DFT results

Pd$_{12}$Ag$_5$Au (space group C2/m)
functional: DFT (r2SCAN)
DOS at the Fermi level: 0.98 per eV per atom

Sm$_2$C$_2$Te (space group C2/c)
functional: DFT (r2SCAN)
bulk modulus B: 76 GPa

Hf$_3$VFe$_4$ (space group P4/mmm)
functional: DFT (r2SCAN)
resistivity–mean free path product along the worst axis: 19.0 ×10⁻¹⁶ Ω m²
spin polarization of the current: 38 %

Pb$_4$BiO$_4$(PO$_4$) (space group P$\bar{1}$)
functional: r2SCAN+rVV10
ΔE$_{hull}$: 0.0 meV per atom
cohesive energy of the solid: 4.64 eV per atom
D$_{calc}$: 8.58 g cm⁻³
formation energy with SOC: -1.583 eV per atom

bixbyite In2O3 (space group Ia-3), Ga on In's site next to Zn on In's site
functional: hybrid DFT (HSE06)
remark: the host may rearrange around Ga_In–Zn_In(+1); the host may rearrange around Zn_In(+1)
complex binding energy for Fermi level at the host's own trapped hole's level (> 0 is attractive): -0.02 eV

Zr2Pd2AlSb (space group I-42d)
functional: DFT (r2SCAN)
highest polar longitudinal optical phonon frequency: 284 cm-1

4H-SiC channel with an amorphous In$_{0.6}$Pr$_{0.4}$O$_{1.5}$ dielectric
functional: DFT (r2SCAN)
remark: a learned potential made the glass
mass density of the insulator: 6.510 g cm⁻³
relative permittivity of the insulating film at optical frequencies: 4.214

W$_2$NiP$_3$ (space group C2/m)
functional: DFT (r2SCAN)
shear modulus: 112 GPa
Young's modulus E: 287 GPa
Poisson's ratio: 0.28
D$_{calc}$: 10.3 g cm⁻³
bulk modulus B: 213 GPa
A^U: 0.58

ordered ScSb$_{0.5}$P$_{0.5}$ (space group R$\bar{3}$m)
functional: DFT (r2SCAN)
Sc 3d projected DOS at the Fermi level (states/eV per Sc atom): 0.23
Sb 5s projected DOS at the Fermi level (states/eV per Sb atom): 0.001
Sb 5p projected DOS at the Fermi level (states/eV per Sb atom): 0.17
P 3p projected DOS at the Fermi level (states/eV per P atom): 0.057

ZrTiGe$_2$Sb$_2$ (space group P4mm)
functional: DFT (r2SCAN)
electronic density of states N(E$_F$) with SO coupling: 0.37 per eV per atom

Rh$_2$CoAl (space group P4/mmm)
functional: DFT (r2SCAN)
electric field gradient V$_{zz}$ at Rh: 2.13 ×10²¹ V/m²
EFG asymmetry (Rh): 0.00
electric field gradient V$_{zz}$ at Co: 7.22 ×10²¹ V/m²
EFG asymmetry (Co): 0.00
size of the Co NMR quadrupolar coupling C$_Q$: 73.3 MHz
Co NQR frequency ν$_{NQR}$ (highest line): 15.7 MHz

HfB$_{12}$ (100) (space group Fm$\bar{3}$m)
functional: r2SCAN+rVV10
surface energy per unit area: 2.9 J m⁻²

HfNb$_2$Sb (space group Cmcm)
functional: DFT (r2SCAN)
imaginary part of the dielectric constant due to interband transitions at 0.5 eV: 73
imaginary part of the dielectric constant due to interband transitions at 0.75 eV: 46
imaginary part of the dielectric constant due to interband transitions at 1 eV: 37
imaginary part of the dielectric constant due to interband transitions at 1.25 eV: 32
imaginary part of the dielectric constant due to interband transitions at 1.5 eV: 28
imaginary part of the dielectric constant due to interband transitions at 2 eV: 21

WPdB (space group Cmcm)
functional: DFT (r2SCAN)
reflectance at 450 nm: 55 %
reflectance at 550 nm: 60 %
reflectance at 633 nm: 61 %
reflectance at 650 nm: 61 %

2H-WSe$_2$, Al$_{\mathrm{W}}$ defect
functional: r2SCAN+rVV10 with HSE06 band edges
remark: further charges may be stable
ZPL of the conduction-band-to-defect transition (initial charge state 0): 0.96 eV
E$_{rel}$ (e⁻ capture at q = 0): 0.07 eV
photoluminescence peak energy for radiative recombination of a conduction-band electron with the defect in charge state 0: 0.89 eV
emission bandwidth at 300 K for electron capture by a center of charge 0: 0.14 eV

CaGa$_2$Se$_4$ (space group I422)
functional: DFT (PBEsol)
static ε$_r$: 15

La$_5$Sn$_3$I (space group P6$_3$/mcm)
functional: DFT (r2SCAN)
volume: 33 A^3/atom
measured: volume = 31.45 Å³/atom (diffraction)

FePd4In (space group C2/m)
functional: DFT (r2SCAN)
Fe 3d projected DOS at the Fermi level (states/eV per Fe atom): 1.10
Pd 4d projected DOS at the Fermi level (states/eV per Pd atom): 0.28
In 5s projected DOS at the Fermi level (states/eV per In atom): 0.085
In 5p projected DOS at the Fermi level (states/eV per In atom): 0.34

MgBe$_2$SeS$_2$ (space group Cc)
functional: hybrid DFT (HSE06)
calculated VBM–CBM gap: 3.8 eV

MnIr$_3$Al$_2$ (space group P4/mmm)
functional: DFT (r2SCAN)
electronic density of states N(E$_F$) with SO coupling: 0.21 per eV per atom
cohesive energy per atom with spin-orbit coupling (SOC): 5.76 eV per atom

SrAu$_5$ (space group P6/mmm)
functional: DFT (r2SCAN)
Sr 4d projected DOS at the Fermi level (states/eV per Sr atom): 0.37
Au 5d projected DOS at the Fermi level (states/eV per Au atom): 0.097

CuScS$_2$ (space group C2/m)
functional: r2SCAN shifted to the HSE06 gap
calculated energy difference ΔE (absorption onset minus band gap): 0.49 eV
direct optical absorption onset E$_{onset}$ at 10 μm⁻¹: 2.55 eV
optical absorption coefficient for vertical transitions at a wavelength of 589 nm: 0.083 per μm
photovoltaic efficiency limit of a 0.5 μm film from direct optical transitions: 13.7 %

CsBa$_3$O(N$_3$)$_2$F$_3$ (space group C2/m)
functional: r2SCAN+rVV10
magnetization M: 0.0 μ_B/atom

Cu$_2$ZrSe$_3$ (space group P2$_1$/m)
functional: r2SCAN+rVV10
formation energy: -0.8 eV per atom